ordered W0.5Mo0.5 in P42/mmc; DFT-r2SCAN; calculated band gap: 0.00 eV
HfZr2SiC4 in P3m1; DFT-HSE06; calculated band gap: 1.75 eV
Tl2UBr6 in P-1; DFT-HSE06; calculated band gap: 2.95 eV
Mg3CdZn2S6 in Cm; DFT-r2SCAN; calculated band gap: 2.99 eV
CsTlCdTe3 in Cc; DFT-HSE06; calculated band gap: 1.34 eV
Mo16Ni31Rh in Fmm2; DFT-r2SCAN; calculated band gap: 0.00 eV
C6H16Br4N2Pb in P21/c; DFT-HSE06; calculated band gap: 3.31 eV
SnGe5S2Te4 in Cm, -2% uniaxial strain along [100]; TASK (remark: doubtful: the cells may differ in a second way, such as a distortion that only some of them made, so their differences needn't come from the stated change); calculated band gap: 0.61 eV
chromium(VI) fluoride in R-3, at 4 GPa; DD-RSH-CAM; calculated band gap: 4.97 eV
BaSrLaBiO6 in P-1; DFT-HSE06; calculated band gap: 3.68 eV
Nb2Os in P-3m1; r2SCAN-L; calculated band gap: 0.00 eV
Pd3PtAg4 in Immm; DFT-r2SCAN; calculated band gap: 0.00 eV
KBiSSe in R3m; M06-2X; calculated band gap: 4.40 eV
K2RaPtO4 in I-4m2; DFT-HSE06; calculated band gap: 1.14 eV
ordered TaCuSiAs0.5P0.5 in P4mm; DFT-PBEsol; calculated band gap: 0.00 eV
CaCoGeO4 in Pnma; DFT-HSE06; calculated band gap: 4.01 eV
MoGeP in P4/nmm; DFT-HSE06; calculated band gap: 0.00 eV
CuMnFe4O8 in F-43m; DFT-HSE06; calculated band gap: 1.62 eV
ordered PbSbO2Br0.5Cl0.5 in Amm2, -1.6% uniaxial strain along [001]; DFT-HSE06; calculated band gap: 2.77 eV
BaCaBiTaO6 in Cm; DFT-HSE06; calculated band gap: 3.75 eV
MgGaAlSe3Te in P1; N12; calculated band gap: 1.91 eV
CuMnPtO6 in P-31c; DFT-HSE06; calculated band gap: 0.15 eV
B3O3N in R32; DFT-HSE06; calculated band gap: 5.90 eV
lithium zinc nitride in F-43m; DFT-HSE06; calculated band gap: 1.90 eV [experiment: band gap = 1.91 eV (at an unstated temperature)]
Sn2Si3C3 in Pm, -0.5% biaxial strain in the (100) plane; DFT-r2SCAN; calculated band gap: 0.00 eV
ordered In0.25Al0.75As0.25Sb0.75 in P3m1, on the lattice of InGa3AsSb3; DFT-HSE06; calculated band gap: 0.28 eV
ordered ScSi0.5Ge0.5Se3 in R3; evGW@r2SCAN; calculated band gap: 2.84 eV
RbAgCoCl4 in P21/m; DFT-HSE06; calculated band gap: 4.25 eV
Sc4C3 in I-43d; DFT-r2SCAN; calculated band gap: 0.58 eV
ZrPt2S4Se2 in Cm; rev-vdW-DF2 (remark: doubtful: the cells may differ in a second way, such as a distortion that only some of them made, so their differences needn't come from the stated change); calculated band gap: 0.63 eV
V2O3(SeO3)2 in P21/c; DFT-HSE06; calculated band gap: 3.30 eV
double perovskite Ba2MnMoO6; DFT-HSE06; calculated band gap: 2.27 eV